Ti₂PSe₂ (R-3m) by PBEsol+DMFT -> Sommerfeld coefficient γ 5.700 mJ/(mol K²)
MgFeNi2C (P4/mmm) by PBEsol+DMFT -> Sommerfeld coefficient γ 8.765 mJ/(mol K²)
V₃Cr (P4/mmm) by PBEsol+DMFT -> Sommerfeld coefficient γ 16.940 mJ/(mol K²)
Ni3Sn (P63/mmc) by PBEsol+DMFT -> Sommerfeld coefficient γ 7.284 mJ/(mol K²); vs observed: Sommerfeld coefficient 9 mJ/(mol K²) (from the heat capacity, on a polycrystal)